Simulation summary

low-BaSi₂O₅ by r²SCAN -> rms displacement along one axis at 298 K (Ba) 0.093 Å, rms displacement along one axis at 298 K (Si) 0.078 Å, rms displacement along one axis at 298 K (O) 0.106 Å
Y₆In₂CO (Fm-3m, #225) by r²SCAN -> electrons per atom (filled shells, Y 4d) 1.9, band centre from the Fermi level (filled shells, Y 4d) -2.31 eV, electrons per atom (filled shells, In 5s) 1.1, band centre from the Fermi level (filled shells, In 5s) -5.95 eV, electrons per atom (filled shells, In 5p) 2.6, band centre from the Fermi level (filled shells, In 5p) -1.87 eV
(101) Zr₅In₁₂Sn₃ surface (I4/m, #87) by r²SCAN -> surface energy 0.98 J/m²
InOCl (Pmmn, #59), holes by HSE06 + spin-orbit coupling -> Seebeck coefficient at 300 K (doping 1e+18 per cm³) 720 μV/K, Seebeck coefficient at 300 K (doping 1e+19 per cm³) 522 μV/K, Seebeck coefficient at 300 K (doping 1e+20 per cm³) 326 μV/K, Seebeck coefficient at 300 K (doping 1e+21 per cm³) 142 μV/K
(310) Ta₃Os₂ surface (Cmm2, #35) by r²SCAN -> surface energy 3.17 J/m²
(101) xenotime HoPO₄ surface, top layer Ho, then 2 O by r²SCAN (remark: 4f levels left out) -> theoretical gap at face 4.50 eV
Sr₂Ni₄ZnSb₃ (P-4m2, #115) by r²SCAN -> states at Fermi level with spin-orbit coupling 0.53 per eV per atom
gordonite (MgAl₂(PO₄)₂(OH)₂·8H₂O) by r²SCAN -> shear modulus 37.5 GPa, Young's modulus 93.9 GPa, Poisson ratio 0.25, density 2.25 g/cm³, hydrostatic bulk modulus 61.3 GPa, universal anisotropy index 0.62 [experiment: density 2.23 g/cm³ (gordonite)]
Ba₂SrSc₂O₆ (I4/mmm, #139) by r²SCAN -> strongest infrared line 304 cm-1, strongest infrared line's intensity 3664 km/mol, total infrared intensity 9331 km/mol, highest polar longitudinal frequency 662 cm-1
Sc₂Ni₂Rh₄C (I4/mmm, #139) by r²SCAN -> net moment 0.14 μB per atom
K₂ScNp₃O₁₂ (C2/m, #12) by r2SCAN+U -> mean Bader charge (K) 0.93 e, mean Bader charge (Sc) 2.16 e, mean Bader charge (Np) 2.91 e, mean Bader charge (O) -1.06 e
CdZn₃Te₄ (P-43m, #215) by perturbation theory (r2SCAN) -> electronic permittivity, as AMSET was given it 7.8
C₁₀H₁₇NO₃ (P2₁, #4) by HSE -> theoretical least direct gap 6.36 eV, theoretical band gap with spin-orbit coupling 6.36 eV
C16H14INO (P21) by r2SCAN+rVV10 -> distance to the next valence band 0.00 eV
alpha-quartz SiO₂, Al atom occupying a Si lattice site neighboring a S atom occupying an O lattice site by PBE0 (remark: Al_Si–S_O(+3) may not be converged) -> transition level above valence band (+3/+2) 0.86 eV
Cu₄HfS₄ (I-42m, #121), holes by r2SCAN + spin-orbit coupling -> Seebeck coefficient at 900 K (doping 1e+18 per cm³) 842 μV/K, Seebeck coefficient at 900 K (doping 1e+19 per cm³) 644 μV/K, Seebeck coefficient at 900 K (doping 1e+20 per cm³) 446 μV/K, Seebeck coefficient at 900 K (doping 1e+21 per cm³) 252 μV/K
sinoite (Si₂ON₂), at 600 K by r²SCAN -> frequency below which heat is carried (50%) 129 cm-1, frequency below which heat is carried (90%) 370 cm-1
TiOs₂Sn (Fm-3m, #225) by GGA-PBEsol -> energy of formation -0.25 eV per atom
IrSbP (P2₁/c, #14), Si atom occupying a P lattice site by r2SCAN with HSE06 band edges -> transition level above valence band (0/-1) 0.01 eV, transition level below conduction band (0/-1) 1.45 eV
K2Hg3Sn2S8 (Aea2) by r2SCAN+rVV10 -> volume 27.1 Å³ per atom [experiment: volume 27.20 Å³/atom (293 K, diffraction)]
YScRuPt (P4mm, #99) by r²SCAN -> shear modulus 59.4 GPa, Young's modulus 156 GPa, Poisson ratio 0.31, density 9.62 g/cm³, hydrostatic bulk modulus 136 GPa, universal anisotropy index 0.16
amorphous In78Ga17Sn5 oxide by r2SCAN+rVV10 (remark: a learned potential made the glass) -> Cahill-Pohl minimum thermal conductivity at 300 K 0.90 W/(m K), Cahill-Pohl minimum thermal conductivity at high temperature 1.0 W/(m K), longitudinal speed of sound 5.00 km/s, transverse speed of sound 2.47 km/s
CaZr₃Rh₄ (R-3m, #166) by r²SCAN -> resistivity times mean free path along worst axis 14.3 ×10⁻¹⁶ Ω m²
Cs₂Pd₄U₆S₁₇ (P4/mnc, #128) by r²SCAN -> sizes of spin moments (with spin-orbit coupling, U) 1.74 μB, net spin moment (with spin-orbit coupling) 11.32 μB per formula unit